When orthorhombic VZr2Hf4Sb2 (Amm2, no. 38) is calculated with PBEsol+DMFT, the maximum PM-phase persistent d-shell moment is 0.240 μB, the maximum short-time (τ = 0) d-shell moment is 1.891 μB and the m*/m_band is 1.059.

We ran vdW-DF2 on C15 TaV2 (Fd-3m) and found that its effective isotropic shear modulus μ is 30.3 GPa, its orientation-averaged Young's modulus is 86.1 GPa, its polycrystalline Poisson's ratio ν is 0.421, its stiffness matrix element C11 is 229 GPa, its stiffness matrix element C12 is 157 GPa and its stiffness matrix element C13 is 157 GPa. Experimentally, TaV2 (Fd-3m) has a shear modulus of 47.8 GPa (10 K, resonant ultrasound spectroscopy) and a Poisson's ratio of 0.375 (300 K, resonant ultrasound spectroscopy). Experimentally, TaV2 (alloy, Im-3m) has a Young's modulus of 143.8 GPa (295 K, resonant ultrasound spectroscopy).

When orthorhombic WTi4Ge5Sb5 (Fmmm, no. 69) is calculated with r²SCAN, the calculated density is 7.64 g/cm³, the energy above the lowest-energy combination of other phases is 199 meV atom⁻¹, the cohesive energy is 4.08 eV per atom and the density of states at the Fermi level is 0.35 per eV per atom.

When Sr2MgS3 (P-3m1) is calculated with vdW-DF-C09, the CBM effective mass is 0.41 m_0.